Calculations on Ag8Ge (I4/mmm) with PET-MAD-S 1.6 (machine-learned potential) yield a bulk modulus of 87 GPa.

Calculations on In1 La1 Ru1 (C2/m) with DFT (r2SCAN) yield a bulk modulus of 70 GPa.

With r2SCAN+U, we obtain for Cr3 O16 Ru1 Sr8 (I422) a bulk modulus of 136 GPa.

Calculations on Ag3 Bi1 Se4 (I-42m) with PET-OMat-S (machine-learned potential) yield a bulk modulus of 44 GPa.

Calculations on Bi1 Cu3 Pd4 (P4/mmm) with DFT (r2SCAN) yield a bulk modulus of 150 GPa.

With DFT (r2SCAN), we obtain for Ag1 Pt1 Y4 (F-43m) a bulk modulus of 64 GPa.

With B3LYP, Reuss's bound, as under hydrostatic pressure, we obtain for triclinic cupric tungstate a bulk modulus of 40 GPa. Experimentally, CuWO4 (P-1) has a bulk modulus of 139 GPa (triclinic cuproscheelite, high-pressure powder x-ray diffraction).

Calculations on C3 Ti2 W2 (R-3m) with DFT (r2SCAN) yield a bulk modulus of 300 GPa.

Calculations on ordered InCl<sub>0.4</sub>Br<sub>0.6</sub> (C2/m) with DFT (PBEsol) yield a bulk modulus of 21 GPa.

With DFT (r2SCAN), we obtain for Mg6PdSn (P4/mmm) a bulk modulus of 56 GPa.

With hybrid DFT (HSE06), we obtain for Be1 Cd1 Hg1 Te3 (Cm) a bulk modulus of 45 GPa.

With DFT (r2SCAN), we obtain for tetragonal lithium metaborate a bulk modulus of 174 GPa.

With DFT (r2SCAN), we obtain for Fe5Ni7 (C2/m) a bulk modulus of 195 GPa.

With DFT (r2SCAN), we obtain for Zn2GeSiSb4 (I-4) a bulk modulus of 55 GPa.

With r2SCAN+rVV10, we obtain for CsOH·3H<sub>2</sub>O (P2<sub>1</sub>/c) a bulk modulus of 21 GPa.

Calculations on Ag5Pb (R32) with EAM (force field) yield a bulk modulus of 83 GPa.

Calculations on Ga12 Sn1 Y4 (Im-3m) with DFT (r2SCAN) yield a bulk modulus of 74 GPa.

Calculations on wurtzite carborundum (wurtzite-type initial configuration) with DFT (r2SCAN) yield a bulk modulus of 228 GPa. Experimentally, SiC (β, F-43m) has a bulk modulus of 220 GPa.

Calculations on Au2 Be1 (I4/mmm) with DFT-LDA yield a bulk modulus of 183 GPa.

Calculations on Rh2 V1 (Cmcm) with DFT (r2SCAN) yield a bulk modulus of 242 GPa.

Calculations on KZn(CO3)F (P-6c2) with DFT (r2SCAN) yield a bulk modulus of 62 GPa.

Calculations on MgCd4O5 (I4/mmm) with DFT (r2SCAN) yield a bulk modulus of 150 GPa.

With DFT (PBEsol), we obtain for Zn5CdTe5Se (Cm) a bulk modulus of 50 GPa.

With DFT (r2SCAN), we obtain for Al1 Ni1 Ta1 W1 (F-43m) a bulk modulus of 201 GPa.